Calculated properties

Cu2CdIn2Se5 (space group Cm) by r²SCAN+rVV10 -> incompressibility 62 GPa
Ti2AlN (space group P63/mmc) by MS2 -> incompressibility 168 GPa; vs lab value: bulk modulus = 169 GPa (MAX phase)
CaNi2Ga2 (space group P4/nmm) by r²SCAN -> incompressibility 97 GPa
Ta2ZrSi3C6 (space group P3m1) by MACE-MPA-0 (machine-learned potential) (remark: doubtful: the cell is unstable against strain in DFT) -> incompressibility 167 GPa
Cd4SSe2Te (space group I-42m) by PET-MAD-S 1.6 (machine-learned potential) -> incompressibility 47 GPa
TiNbMoP3 (space group R3) by PBEsol -> incompressibility 194 GPa
LiMnP3O9 (space group P2_12_12_1) by r²SCAN+U -> incompressibility 79 GPa
Zr3Nb2Ge3 (space group Cmcm) by r²SCAN -> incompressibility 147 GPa
Sr2LaV3O9 (space group C2/m) by r²SCAN+U -> incompressibility 185 GPa
La4ZnAl (space group C2/m) by r²SCAN -> incompressibility 36 GPa
RhPdCu2ZnAl3 (space group P4/nmm) by r²SCAN -> incompressibility 160 GPa
LaY2Ag3 (space group P4/mmm) by r²SCAN -> incompressibility 66 GPa
natisite-type lithium vanadyl silicate by r²SCAN+U -> incompressibility 114 GPa; vs lab value: bulk modulus = 99 GPa (single crystal, 295 K, high-pressure single-crystal XRD to 8.5 GPa)
columbite nickel(II) niobate by r²SCAN+U -> incompressibility 166 GPa
Zr4Ga3Ge (space group Pmm2) by r²SCAN -> incompressibility 126 GPa
MgIn2Te4 (magnesium indium telluride) (space group P-42m) by r²SCAN+rVV10 -> incompressibility 30 GPa